First-principles data

r²SCAN run on Ag6PdF12 (space group R-3) finished: average QTAIM charge of Ag = 1.01 e, average QTAIM charge of Pd = 1.76 e, average QTAIM charge of F = -0.65 e
r²SCAN run on Co₂Ni₂Pd (space group C2/m) finished: wavenumber of the lowest-lying optical phonon at the Brillouin zone centre (negative if imaginary) = 161.8 cm^-1
r²SCAN run on Zn3InAlO6 (space group R3m) finished: static relative permittivity = 9.5
r²SCAN run on ordered Mg₀.₄Zn₀.₆S₀.₈Se₀.₂ (space group R3m) finished: wavenumber of the lowest-lying optical phonon at the Brillouin zone centre (negative if imaginary) = 42.88 cm^-1, phonon thermal conductivity κph in the plane normal to c at 300 K = 15.75 W/m·K
fully quasi-harmonic phonons in HSE06 (with r2SCAN's k-mesh correction) run on AlLa₃O₆ (space group Cmc2₁) finished: αV/3 (300 K, full QHA, HSE06) = 10.6 ppm/K
r2SCAN with HSE06 band edges run on interface between Ca and CdSe(0001) (remark: this method failed a lab check: a barrier's change between two contacts on one III–V crystal; this method failed a lab check: a barrier's change between two nitrides or other such compounds on Si or Ge) finished: n-type barrier height = -0.51 eV, p-type barrier height = 1.92 eV
PBEsol run on ordered InAl₀.₅Ga₀.₅NSb (space group Pm) finished: average DOS within approximately ±0.2 eV of the Fermi level = 0.174 states/eV per atom, Voigt–Reuss–Hill shear modulus = 13.86 GPa, polycrystalline Young's modulus (Hill) = 37.65 GPa, isotropic Poisson ratio (VRH) = 0.358, polycrystalline P-wave velocity = 3.306 km/s, isotropic aggregate VS = 1.556 km/s
r²SCAN run on BiIn₆Mg (space group C2/m) finished: hyperbolic bandwidth = 0.00 eV, mean imaginary dielectric constant ε₂ due to interband transitions at wavelengths of 800 to 2500 nm = 76
r²SCAN run on AsO₆Y₃ (010) (space group Cmc2₁), top layer As, then 2 O, O and 2 Y, from the bulk band edges finished: surface electron affinity = 1.26 eV
SG4 run on antiperovskite Sc3InN (space group Pm-3m), Sr substituting for In, 1 in 8 finished: average DOS within approximately ±0.4 eV of the Fermi level = 0.696 states/eV per atom
r2SCAN+rVV10 run on amorphous Sn36Zr26Mg20Ga18 oxide (remark: a learned potential made the glass) finished: average BEC of Ga = 3.05 e, average BEC of Mg = 2.15 e, average BEC of O = -2.16 e, average BEC of Sn = 4.05 e, average BEC of Zr = 4.91 e
r²SCAN run on ordered TiGe₀.₂₅Si₁.₇₅ (space group P-1), single tantalum impurity atom (remark: it replaces Ti; with a chemical potential of -1.54 eV for the replaced atom) finished: enthalpy of solution from the pure element = -0.80 eV
PBEsol run on Ag₄AlAu₅ (space group P4/mmm), thallium atom occupying an aluminum lattice site, 1 out of 4 finished: energy of substitution = 2.23 eV
revTPSS run on Au3GaAl8 (space group Pm-3m) finished: magnetization M = 0.00 μ_B/atom
r2SCAN+rVV10 with HSE06 band edges run on B₂F₂O₃Sn (space group P31m), vacant fluorine site, in the growth regime where the defect forms most readily (remark: further charges may be stable) finished: defect formation energy ΔHD,q (q = +1, EF = EV) = -1.91 eV, defect formation energy ΔHD,q (q = 0, EF = EV) = 2.35 eV, defect formation energy ΔHD,q (q = -1, EF = EV) = 6.20 eV
r2SCAN+rVV10 with HSE06 band edges run on TiSi₂(001) [Fddd]/β-BeO₂H₂(101) interface (remark: this method failed a lab check: a barrier's change between two metals on one substrate) finished: n-type barrier height = 1.73 eV, p-type barrier height = 5.88 eV
r2SCAN+rVV10 run on Cl₂NpS₂ (space group C2/m) finished: electron occupation of the 6d subshell per neptunium atom = 2.2, electron occupation of the 5f subshell per neptunium atom = 3.9, centroid of the occupied Np 5f PDOS (E_VBM = 0) = -0.72 eV, electron occupation of the 3p subshell per sulfur atom = 4.1, centroid of the occupied S 3p PDOS (E_VBM = 0) = -2.81 eV, electron occupation of the 3p subshell per chlorine atom = 5.3
HSE06 run on Cu₇GaSi₂ (100) (space group I4/mmm), 7.9 Å thick (remark: doubtful) finished: workfunction = 4.69 eV
SOGGA run on CeGa₆Ir₂La (space group Amm2) finished: average DOS within approximately ±0.2 eV of the Fermi level = 0.916 states/eV per atom
r²SCAN run on CIr₆Sc₂ (space group Fm-3m) finished: bare plasma frequency ωpl = 4.77 eV, rms Fermi velocity ⟨v_F²⟩^(1/2) = 6.11 ×10⁵ m/s, ρλ = 13.5 ×10⁻¹⁶ Ω m²
r²SCAN run on BCoMn (space group Fmmm) finished: cell parameter a = 4.192 Å, unit-cell edge length b = 7.196 Å, c-axis length = 7.034 Å, density = 7.806 g/cm3, mean nearest-neighbour (NN) spacing = 2.134 Å, average distance d_avg from Mn to the 15 nearest atoms = 2.476 Å
r2SCAN+U run on 3R-AgNiO2 (space group R-3m) finished: volume magnetization μ0M = 0.25 T, degree of spin polarisation at the Fermi energy = 100 %
r²SCAN run on TaSi (space group I41md) finished: formation energy per atom = -0.12 eV atom⁻¹
r²SCAN run on NiRh₂Sn₄ (space group R-3m) finished: spectral reflectance R(λ) at 450 nm = 52 %, spectral reflectance R(λ) at 550 nm = 51 %, spectral reflectance R(λ) at 633 nm = 50 %, spectral reflectance R(λ) at 650 nm = 50 %
r2SCAN with HSE06 band edges run on Ba₂YTaO₆ (barium yttrium tantalate) (space group Fm-3m), vacant barium site, in the growth regime where the defect forms most readily (remark: further charges may be stable; The perfect crystal gains by a distortion that a defect or a carrier set off in another calculation, so it is probably unstable at 0 K, and these numbers are for the undistorted form) finished: defect formation energy ΔHD,q (q = +2, EF = EV) = 3.21 eV, defect formation energy ΔHD,q (q = 0, EF = EV) = 4.00 eV, defect formation energy ΔHD,q (q = -1, EF = EV) = 4.18 eV, defect formation energy ΔHD,q (q = -2, EF = EV) = 5.00 eV
r²SCAN run on aluminum occupying the germanium site at the interface of GeO₂ grown on (001)-oriented germanium, 0.78×10¹⁴ atoms/cm² (remark: a nearly equal site gives another shift; includes band bending; an idealized interface; this method failed its lab check) finished: dopant-induced potential step at the GeO₂/Ge interface (positive when GeO₂ bands rise relative to Ge) = 1.05 eV
HISS run on Co4Ge (space group C2/c), spins ferromagnetic finished: average DOS within approximately ±0.2 eV of the Fermi level = 0.258 states/eV per atom, spin polarisation near the Fermi level = -21.91 %, largest local spin magnetic moment μ_spin = 1.936 Bohr magnetons
r2SCAN with HSE06 band edges run on NaSi (sodium monosilicide) (space group C2/c), arsenic atom occupying a silicon lattice site, 8f site at (0.06, 0.2, 0.69) finished: (1+/0) thermodynamic transition level above the valence band edge = 0.97 eV, donor ionization energy (1+/0) = 0.71 eV
r2SCAN+rVV10 run on RbAgPuTe3 (space group Cmcm) finished: energy above the convex hull = 10 meV atom⁻¹, atomisation energy per atom = 3.55 eV atom⁻¹, density = 6.72 g/cm3, formation energy with SOC = -1.012 eV atom⁻¹
PBEsol+D3(BJ) run on I₂Sr₂Te (space group P-3m1) finished: volume = 38.6 Å³ per atom
r²SCAN run on CoPt₈ (space group Immm) finished: volume = 15.0 Å³ per atom
HSE06+D3(BJ) run on GaInS₃ (space group Cmc2₁), uniaxially strained by +0.5% along [001] finished: theoretical Eg (direct) = 2.914 eV [lab value: unstrained GaInS3 (P61): band gap = 2.73 eV (imaging spectroscopic ellipsometry)]